Simulation summary

Within self-consistent phonons (a learned potential corrected by r2SCAN+rVV10, on DFT's structure as the potential relaxed it when warm), AgCsCl2 in P4/mbm, #127 (temperature: 300) is found to have a lowest static frequency in the superlattice at 300 K by SCPH in a potential corrected to r2SCAN of -2 cm⁻¹, a static frequency of the softest mode that doubles the cell at 300 K by SCPH in a potential corrected to r2SCAN of -2 cm⁻¹, a static frequency of the lowest optical mode at Γ at 300 K by SCPH in a potential corrected to r2SCAN of 37 cm⁻¹, a static frequency of the lowest optical mode at Γ, if it's polar, at 300 K by SCPH in a potential corrected to r2SCAN of 37 cm⁻¹, an anharmonicity σ at 300 K by SCPH in a potential corrected to r2SCAN of 0.37 and a vibrational free energy at 300 K by SCPH in a potential corrected to r2SCAN of -72.9 meV per atom.
NbBaLiO4 in P63, #173 was studied in GGA-PBE, where its volume equals 17.7 Å³/atom.
Within r²SCAN, Cu2GdO4 in C2/c, #15 is found to have a largest atomic moment of 6.89 μB, a magnetisation of 0.00 T and a lead of parallel spins over the best other order of -2 meV per magnetic atom.
Within GGA-PBEsol, a (11-20) slab of PbGe3 in P3m1, #156 (4.2 Å film) is found to have a surface energy of 0.58 J/m2.
CuSr2O3 in Pmmm, #47 was studied in r²SCAN, where its theoretical band gap equals 0.83 eV. Experiment gives CuSr2O3 (single-chain cuprate, Immm) a band gap of 1.5 eV.
hexagonal-diamond Ge in P63/mmc, #194 (at 1.5 GPa) was studied in GGA-PBEsol, where its volume equals 22.3 Å³/atom. As measured, Ge (Fd-3m) at ambient pressure has a volume of 22.63 Å³/atom (diffraction).
CuBrCl in Cm (kelvin: 600) was studied in PBEsol+DMFT on the frontier bands at 600 K, paramagnetic, where its paramagnet's gap by DMFT on the frontier bands equals 2.1 eV, its paramagnet's lasting local moment along one axis by DMFT on the frontier bands equals 1 μB and its instantaneous local moment along one axis by DMFT on the frontier bands equals 1 μB.
Within our DFT code (r2SCAN), Ge:Al (N_Al = 10^18.9 cm⁻³, T_growth = 400 °C) (remark: in holes, at the solubility limit) is found to have a log10 of the doping limit per cm³ of 20.42.
Within VASP (PBEsol with hybrid band edges), AlAs doped to 10^19 atoms/cm³ with cadmium and to 10^18.7 atoms/cm³ with tellurium (grown at 900 °C, anion share 0.85) is found to have a log10 of the holes per cm³ of 17.56, a log10 of the solubility per cm³ of 18.97 and a supersaturation of 0.0186 eV.
defect chalcopyrite Ga2CdSe4 in I-4, #82 was studied in GGA-PBE, where its static dielectric constant equals 11.1. In experiments on it, the static permittivity is 9.7 (in the basal plane).
Within r²SCAN, ThCdF6 in Pmma, #51 is found to have a magnetic moment of 0.00 μB/atom.
Within HSE (33% exact exchange) defect energies in mass action, GaAs, doped with 10^18.24 cm⁻³ Zn, grown at 420 °C with anion share 0.6 is found to have a log10 of the holes per cm³ of 18.19 and a supersaturation of -0.224 eV.